Computed values

When In3 Mg2 (R-3m) (-1.5% (11-20) biaxial strain) is calculated with optB88-vdW, the calculated bandgap energy is 0.00 eV.
When S4 Se2 Ti1 Zr2 (P3m1) (+3% [11-20] uniaxial strain, lateral dimensions fixed) is calculated with N12-SX, the calculated bandgap energy is 0.74 eV.
We ran r²SCAN+rVV10 on La4N2Te3 (C2/c) and found that its calculated bandgap energy is 1.42 eV.
When C6 Mo3 Si2 Ti1 (P3m1) (ε_[0001] = -0.75%, uniaxial) is calculated with HSE06, the calculated bandgap energy is 0.00 eV.
We ran HISS+SOC on PbCdS2 (C2/m) and found that its calculated bandgap energy is 1.59 eV.
We ran r²SCAN+U on O8 Pa1 Th1 V2 (I-4) and found that its calculated bandgap energy is 0.75 eV.
When Cd1 Ga2 In7 N9 O1 (P1) is calculated with r2SCAN, the calculated bandgap energy is 0.28 eV.
We ran r2SCAN on Ca4Zr3V8MoO32 (I-42m) (no spin) and found that its calculated bandgap energy is 0.64 eV.
When AcGaN2 (P3121) is calculated with DD-r²SCANH with spin-orbit coupling, the calculated bandgap energy is 3.31 eV.
We ran HSEsol on Au2 Ca1 Y1 Zn2 (C2/m) and found that its calculated bandgap energy is 0.00 eV.
We ran optPBE-vdW on the Ca1 Mg5 Sn6 (010) surface (C2/m) (21.5 Å thick film) and found that its calculated bandgap energy is 0.00 eV.
When Pd6 Th1 Y1 (P4/mmm) is calculated with r2SCAN, the calculated bandgap energy is 0.00 eV.
We ran HSE06 on C20H26MnN4O12S2 (P-1) and found that its calculated bandgap energy is 2.39 eV.
We ran r2SCAN on RhPS (Pca21) and found that its calculated bandgap energy is 1.63 eV.
We ran HSE06 on BeSnAsP (Cc) and found that its calculated bandgap energy is 1.39 eV.
When ZnSnO3 (Amm2) is calculated with B3LYP, the calculated bandgap energy is 2.38 eV. In experiments on ZnSnO3 (R-3), the band gap is 3.7 eV (powder, optical absorption).
When Ta4 V3 (P6/mmm) is calculated with r2SCAN, the calculated bandgap energy is 0.00 eV.
We ran SCAN0 on Ag1 Li1 Te1 (F-43m) and found that its calculated bandgap energy is 2.02 eV.
We ran GLLB-SC on F2 Pb1 (P4/nmm) and found that its calculated bandgap energy is 6.80 eV. Experiment gives F2 Pb1 (cubic, Fm-3m) a band gap of 5.0 eV.
We ran r²SCAN+SOC on Al2 Cu2 In1 Sc2 Sn1 (Cmmm) (+2.25% (100) biaxial strain) and found that its calculated bandgap energy is 0.00 eV.
We ran HISS on pyrite-type RuSe2 (r2SCAN-optimized structure) and found that its calculated bandgap energy is 1.74 eV. In experiments on it, the optical gap is 1.0 eV (300 K, direct).
When Bi1 Ca1 Na1 O6 Ti1 (F-43m) is calculated with HSE06, the calculated bandgap energy is 2.76 eV.
When BiSbSeTe2 (R-3m) is calculated with HSE06, the calculated bandgap energy is 0.50 eV.
We ran HSE06 on C8H8Cl2O4S (P-1) and found that its calculated bandgap energy is 4.33 eV.